1. TaTiIr10 in Pmmm, -1% biaxial strain in the (001) plane: PET-OMat-S (machine-learned potential) V/N 15 Å^3/atom
2. monoclinic Au$_{2}$Zn$_{4}$Ga intermetallic in No. 12: DFT (r2SCAN) V/N 16 Å^3/atom
3. tetragonal LaPt$_{2}$Al$_{2}$ intermetallic in No. 129: DFT (r2SCAN) V/N 19 Å^3/atom
4. K8At5Br3 in R-3m: r²SCAN+rVV10 V/N 42 Å^3/atom
5. orthorhombic Sc$_{5}$CrRu$_{6}$ intermetallic in No. 71: DFT (r2SCAN) V/N 16 Å^3/atom
6. GdCoSi3 in Fmm2: MACE-MPA-0 (machine-learned potential) V/N 16 Å^3/atom
7. tetragonal MgBaSF$_{2}$ in No. 99: DFT (PBEsol) V/N 18 Å^3/atom
8. ZrSn2S5Se in P3m1, -0.8% biaxial strain in the (0001) plane: sX-LDA V/N 23 Å^3/atom
9. orthorhombic lithium silver magnesium fluoride LiAgMgF$_{4}$ in No. 74: DFT (r2SCAN) V/N 12 Å^3/atom
10. hexagonal indium niobium telluride InNbTe$_{2}$ in No. 187: r²SCAN+rVV10 V/N 29 Å^3/atom
11. rhombohedral Zn$_{2}$SeTe in No. 166: hybrid DFT (HSE06) V/N 21 Å^3/atom
12. monoclinic titanium molybdenum sulfide TiMo$_{2}$S$_{4}$ in No. 12: DFT (r2SCAN) V/N 17 Å^3/atom
13. orthorhombic promethium nickel silicide PmNiSi$_{2}$ in No. 63: DFT (r2SCAN) V/N 17 Å^3/atom
14. tetragonal CSe$_{2}$ in No. 136, at 4 GPa: PET-MAD-S 1.6+D3(BJ) (machine-learned potential) V/N 23 Å^3/atom
15. Rb4AcPa3O12 in Im-3m: DFT (r2SCAN) V/N 18 Å^3/atom
16. orthorhombic SrCO$_{3}$ in No. 44: DFT (r2SCAN) V/N 14 Å^3/atom; vs experiment: SrCO3 (Pnma): volume 12.84 Å³/atom (diffraction)
17. TaNi2Si2 in I4/mmm, at 10 GPa: hybrid DFT (HSE06) V/N 12 Å^3/atom
18. WRh2 in Cmcm: DFT (PBEsol) V/N 14 Å^3/atom
19. Tb3CuSiS7 in P63: DFT (r2SCAN) V/N 20 Å^3/atom
20. orthorhombic TiGa$_{2}$ intermetallic in No. 65: DFT (r2SCAN) V/N 15 Å^3/atom
21. BiTeO in I4/mmm: DFT (r2SCAN) V/N 24 Å^3/atom
22. hexagonal ScCu$_{2}$Zn intermetallic in No. 194: DFT (r2SCAN) V/N 15 Å^3/atom
23. tetragonal Mg$_{2}$GaSn intermetallic in No. 139: SCAN+rVV10 V/N 21 Å^3/atom
24. monoclinic strontium lanthanum selenide SrLa$_{5}$Se$_{6}$ in No. 12: r²SCAN+rVV10 V/N 28 Å^3/atom
25. monoclinic copper mercury indium telluride CuHg$_{2}$InTe$_{4}$ in No. 8, +3.6% equibiaxial strain in (010): N12 V/N 34 Å^3/atom
26. Cu2Au2Zn7 in C2/m: DFT (r2SCAN) V/N 14 Å^3/atom
27. LiCaPuCl6 in P-31c: r²SCAN+rVV10 V/N 26 Å^3/atom
28. monoclinic Mn$_{2}$Y$_{2}$Si$_{2}$C in No. 12: DFT (r2SCAN) V/N 16 Å^3/atom
29. triclinic V$_{3}$Pb$_{3}$SrTlO$_{12}$ in No. 2: DFT (r2SCAN) V/N 17 Å^3/atom
30. U2Co2Au5Ge4 in I4/mmm: DFT (r2SCAN) V/N 18 Å^3/atom
31. Zr3Pd4Sb4 in I-42m: DFT (r2SCAN) V/N 23 Å^3/atom
32. Ba8AuGe2 in C2/m: DFT (r2SCAN) V/N 43 Å^3/atom